Calculated properties

compound; space group; case; method; remark; result; observed
half-Heusler LiZnN; -; -; DD-r2SCANH; -; calculated band gap 1.97 eV; band gap = 1.91 eV (at an unstated temperature)
Be2GeSiP4; I-4; -; HSE06 + SOC; -; undoped Seebeck coefficient with scattering by density of states (900 K) -549 μV/K; -
SrSnVO5; C2/c; -; r2SCAN+U shifted to the HSE06 gap; -; "refractive index at long wavelengths 1.92; electronic permittivity 3.69; refractive index at 589 nm 1.97; birefringence at long wavelengths 0.099; birefringence at 589 nm 0.111; Abbe number 19"; -
Mn5O8; C2/m; calculated at 300 K; r2SCAN+U; -; "frequency below which heat is carried in 100 nm grains (50%) 107 cm-1; frequency below which heat is carried in 100 nm grains (90%) 293 cm-1"; -
Mg2CdTeSe2; Cmc21; calculated at 300 K; r2SCAN+rVV10; -; "median free path (heat carriers) 88 nm; median speed (heat carriers) 1.7 km/s; median lifetime (heat carriers) 50 ps"; -
Ba2ZnSbP; P21/m; -; r2SCAN+rVV10; -; "shear modulus 18.3 GPa; Young's modulus 46.6 GPa; Poisson ratio 0.27; density 4.87 g/cm³; hydrostatic bulk modulus 32.7 GPa; universal anisotropy index 0.74"; -
BaBiAsO6; P312; -; r2SCAN; -; "nearest neighbours (As–O) 1.86 Å; nearest neighbours (Bi–O) 2.11 Å; nearest neighbours (Ba–O) 2.71 Å"; -
Rb2BaPb2S4; C2/m; -; r2SCAN+rVV10; -; "electron mass (along b) 0.20 m_e; electron mass (at 2° from the normal to the ab plane) 0.64 m_e; electron mass (at 2° from a) 2.8 m_e"; -
Y3Zn2Ge4; C2/m; -; r2SCAN; metallic, and in good metals electrons carry most of the heat; "bulk over shear modulus 1.83; longitudinal sound speed 4.77 km/s; transverse sound speed 2.68 km/s; mean sound speed 2.98 km/s; Debye temperature 326 K; minimum lattice thermal conductivity 0.76 W/(m K)"; -
BaNiH6; R-3m; -; r2SCAN shifted to the HSE06 gap; -; "refractive index at 589 nm (across c) 2.19; refractive index at 589 nm (along c) 2.22"; -
YSc3O6; P21/m; O_i; the study of a defect (r2SCAN, against HSE06's band edges); -; "defect's formation energy in mid-gap, under the growth that favours it 2.71 eV; interstitial's formation energy in mid-gap, from its element 1.61 eV"; -
K3PbIn3Br8; R-3m; -; r2SCAN+rVV10; -; "field gradient Vzz (In) 1.18 ×10²¹ V/m²; field gradient's asymmetry (In) 0.56; quadrupole coupling size (In) 22.1 MHz; highest NQR line (In) 3.59 MHz"; -
CoNiW2As4; P-3m1; -; PBEsol+DMFT; -; "largest lasting moment of a d shell in the paramagnet 0.119 μB; largest instantaneous moment of a d shell 1.334 μB; mass enhancement of the quasiparticles 1.164"; -
Ca2Ti7O16; R-3; conduction-band electrons; HSE06 + SOC; The electrons are so heavy that they may hop rather than move in bands, which the calculation assumes; "Seebeck coefficient at 600 K (doping 1e+18 per cm³) -855 μV/K; Seebeck coefficient at 600 K (doping 1e+19 per cm³) -657 μV/K; Seebeck coefficient at 600 K (doping 1e+20 per cm³) -458 μV/K; Seebeck coefficient at 600 K (doping 1e+21 per cm³) -259 μV/K"; -
ordered W0.75Mo0.25Se2; P-6m2; hole-type charge carriers; r2SCAN + SOC; The undoped crystal's own electrons and holes change the coefficient by 10 μV/K or more up to 10¹⁸ per cm³ at 900 K, and the second set's often at heavier doping and lower temperature too. Those values hang on the gap, and on giving electrons and holes the same relaxation time. r2SCAN usually makes a gap too narrow. HSE06 gives these bands a gap of 1.30 eV; "Seebeck coefficient at 300 K (doping 1e+18 per cm³) 486 μV/K; Seebeck coefficient at 300 K (doping 1e+19 per cm³) 292 μV/K; Seebeck coefficient at 300 K (doping 1e+20 per cm³) 144 μV/K; Seebeck coefficient at 300 K (doping 1e+21 per cm³) 35 μV/K"; -
KLiSO4; F-43m; -; PBEsol; without LO-TO splitting; highest zone-center phonon frequency 1124 cm⁻¹; -
GdCo3B2; P6/mmm; -; r2SCAN; -; formation energy -0.37 eV per atom; -
Sn3(PO4)2; P21/c; -; r2SCAN; -; bulk modulus 16 GPa; -
Cd2VO3(PO4); Cm; -; r2SCAN; -; volume 13.2 Å³ per atom; -
Sc2Pt; Pnma; -; r2SCAN; -; "resistivity at 300 K (a) 210 μΩ cm; resistivity at 300 K (b) 86 μΩ cm; resistivity at 300 K (c) 100 μΩ cm"; -
enargite-type Cu3PSe4(010) with an orthorhombic Ba2ZnAs2(110) overlayer; -; -; r2SCAN+rVV10; -; "work of separation 0.70 J/m²; shortest distance across 2.36 Å; interface dipole -2.06 eV"; -
FeO3; C2/m; -; r2SCAN+U; -; volume 10.6 Å³ per atom; -
HgNp2Cl6; C2/m; -; r2SCAN+rVV10; -; "electrons per atom (filled shells, Hg 5d) 10; band centre from the valence band top (filled shells, Hg 5d) -4.66 eV; electrons per atom (filled shells, Np 6d) 1.6; electrons per atom (filled shells, Np 5f) 4.2; band centre from the valence band top (filled shells, Np 5f) -0.17 eV; electrons per atom (filled shells, Cl 3p) 5.3"; -
Ti4CrMoPt2; P4/mmm; fixed Ti4CrMoCo2 cell; PET-OMat-S (machine-learned potential); -; "shear modulus (Hill average) 73.04 GPa; Young's modulus (Hill average) 199.8 GPa; elastic constant C11 374.7 GPa; elastic constant C12 195.6 GPa; elastic constant C13 189.0 GPa; elastic constant C33 375.0 GPa"; -
HfSeH2; Pmn21; -1% uniaxial deformation along [100]; PBEsol; -; lowest optical phonon at the zone centre (negative if imaginary) 105.5 cm⁻¹; -
CaPdPtIn2; P4/nmm; -; r2SCAN; -; "mean Bader charge (Ca) 1.46 e; mean Bader charge (Pd) -0.64 e; mean Bader charge (Pt) -1.57 e; mean Bader charge (In) 0.38 e"; -
Heusler DyPd2In; -; -; r2SCAN; -; "reflectance (450 nm) 21 %; reflectance (550 nm) 48 %; reflectance (633 nm) 69 %; reflectance (650 nm) 73 %"; -
CaAu2AlSi; I-4m2; -; r2SCAN; -; "width of hyperbolic range 0.00 eV; mean interband ε2 from 800 to 2500 nm 22"; -
LaAl4Si3; P-3; -; PBEsol; -; "density 3.33 g/cm³; states at Fermi level 0.26 per eV per atom"; -
BaNd2PdO5; P4/mbm; -; r2SCAN; -; "mean phonon frequency (Ba) 88 cm-1; mean phonon frequency (Nd) 146 cm-1; mean phonon frequency (Pd) 209 cm-1; mean phonon frequency (O) 368 cm-1"; -
Sc2ZnAl5; Pbam; -; r2SCAN; -; "permittivity at 633 nm (ε1) 9.4; permittivity at 633 nm (ε2) 31"; -
Cs8O3Cl2; C2/m; -; r2SCAN+rVV10 shifted to the HSE06 gap; -; "refractive index at long wavelengths 1.75; electronic permittivity 3.06; refractive index at 589 nm 1.82; birefringence at long wavelengths 0.049; birefringence at 589 nm 0.068; onset of direct absorption at 1 per μm 2.74 eV"; -